| formula | space group | system | method | volume [Å³ per atom] | lab value |
|---|---|---|---|---|---|
| Sr3Au11 | Immm | - | r2SCAN meta-GGA | 22.3 | - |
| TlCdPuTe3 | Cmcm | - | r²SCAN+rVV10 | 33.5 | - |
| tin(II) monofluorophosphate | P21/c | - | HSE06+D3 | 14.8 | volume 14.88 Å³/atom (diffraction) |
| germanium disulfide | P3121 | (0001) biaxial strain, ε = +0.75% | optB88-vdW | 23.7 | unstrained GeS2 (I-42d): volume 22.88 Å³/atom (diffraction) |
| C12H24N2S2 | P-1 | - | PET-OMat-S+D3(BJ) (machine-learned potential) | 8.9 | - |
| Cu2Sn | Pnma | - | DFT (PBEsol) | 15.5 | - |
| In2Al5As6P | R3m | - | DFT (PBEsol) | 24.0 | - |
| Tl6WO12 | R-3 | - | DFT (PBEsol) | 13.6 | - |
| LiNpSnCl6 | P-31c | - | r²SCAN+rVV10 | 26.9 | - |
| B2 ruthenium aluminide | Pm-3m | - | DFT (PBEsol) | 13.2 | volume 13.39 Å³/atom (diffraction) |
| RaEu2F8 | C2/m | - | r2SCAN meta-GGA | 15.1 | - |
| CsPbVS4 | P21/m | - | r²SCAN+rVV10 | 28.8 | - |
| Nb2CuAs | P21/m | - | r2SCAN meta-GGA | 15.7 | - |
| PmTbS3 | Pnma | - | r2SCAN meta-GGA | 22.6 | - |
| CaNb10O18 | Pc | - | r2SCAN meta-GGA | 12.1 | - |
| TbZrVO6 | C2/c | - | r2SCAN meta-GGA | 11.7 | - |
| Ag2ZrS3 | Cmc21 | no spin | r²SCAN+rVV10 | 21.2 | - |
| BeSc2S4 | Fd-3m | - | r²SCAN+rVV10 | 18.8 | - |
| RaSeS2 | P-421m | - | r²SCAN+rVV10 | 27.1 | - |
| rhombohedral chromium(III) selenide | - | - | r2SCAN meta-GGA | 20.5 | volume 19.49 Å³/atom (diffraction) |
| Ca2PdAu | Fm-3m | -0.5% biaxial strain in the (110) plane | r2SCAN meta-GGA | 22.4 | - |
| Y3AlO6 | Cmc21 | - | r2SCAN meta-GGA | 13.0 | - |
| VMoPtNi | Pmmm | - | HSEsol | 13.0 | - |
| Sr2CeAu6Ge6 | Fmmm | - | DFT (PBEsol) | 20.7 | - |